At the r2SCAN+rVV10 level, C12H6N18ORb2 (space group C2/c) shows a volume of 12.8 Å³ per atom. When it is measured, the volume is 13.28 Å³/atom (diffraction).
At the PET-MAD-S 1.6 (machine-learned potential) level, SrB2PtO6 (space group #148) (external pressure of 4 GPa) shows a volume of 11.2 Å³ per atom.
At the vdW-DF3-opt1 level, Bi2YS4Cl (space group C2/m) shows a volume of 23.8 Å³ per atom.
At the PBEsol level, MnFePdNi (space group #47) shows a volume of 12.2 Å³ per atom.
According to r2SCAN, YScSi (space group I4/mmm) has a volume of 22.9 Å³ per atom.
According to PBEsol, HfZr2TiO8 (space group I-42m) (-1% biaxial strain in the (001) plane) has a volume of 10.7 Å³ per atom.
According to MACE-MPA-0 (machine-learned potential), Ti2NbGe3 (space group P-6m2) has a volume of 16.4 Å³ per atom.
According to r2SCAN+rVV10, TaNiB (space group Cmcm) (at 2 GPa) has a volume of 10.8 Å³ per atom.